Computed values

When MoI2 (Cmce) is calculated with PBE (remark: it relaxed far from the starting structure), the atomic volume is 40.2 A^3/atom. In experiments on it, the volume is 34.64 Å³/atom (diffraction). When Na(110)/rock salt-structured VN(001) is calculated with r²SCAN+rVV10, the W_sep is 0.90 J m-2, the work of adhesion (capped at twice the metal surface energy) is 0.53 J m-2, the contact angle is 0 ° and the interface spacing is 2.34 angstrom. When triclinic CuLi6B4O10 (P-1) is calculated with r²SCAN+U, the energy above the convex hull is 8 meV/atom and the density is 2.61 g/cm^3. We ran r²SCAN+rVV10 on trigonal Gd2GeCl2 (P-3m1) (remark: without LO-TO splitting) and found that its highest optical phonon frequency at Γ is 223 cm⁻¹.